Crystal; Space group; Case; Theory; Result; observed
NaO2Ru; C2/m; -; DFT-r2SCAN; enthalpy of formation -1.33 eV/atom; -
Mn3Pd11; Cmmm; -; DFT-PBE; enthalpy of formation -0.19 eV/atom; -
O6Sb2Zn; P-31m; -; DFT-r2SCAN; enthalpy of formation -1.52 eV/atom; -
WMoSe2S2; P-6m2; -; DFT-HSE06; computed minimum direct band gap 0.88 eV; WMoSe2S2 (alloy, P63/mmc): optical gap = 1.74 eV (nanostructure, UV-Vis absorbance)
Ca2MoO6Sr; R3; no spin; DFT-r2SCAN; "ρ 4.22 g/cc; cohesive energy 5.72 eV/atom"; -
Br3CsMg; P63/mmc; -; r²SCAN+rVV10; "ρ 4.14 g/cc; decomposition energy ΔEd (compound minus competing phases) -39 meV atom⁻¹; cohesive energy 3.32 eV/atom"; -
Al3Ni; P-6m2; -; DFT-PBEsol; "D(E) averaged from about 0.2 eV below to about 0.2 eV above EF 0.428 states/eV per atom; Hill shear modulus 25.99 GPa; Hill-averaged Young's modulus 72.05 GPa; elastic tensor component C11 139.9 GPa; elastic tensor component C12 84.99 GPa; elastic tensor component C13 77.19 GPa"; Al3Ni (Pnma): Young's modulus = 143 GPa
β-HPd; -; -; DFT-r2SCAN; "ρ 10.34 g/cc; cohesive energy 3.28 eV/atom; DOS at the Fermi level 0.224 per eV per atom"; cohesive energy = 3.29 eV per atom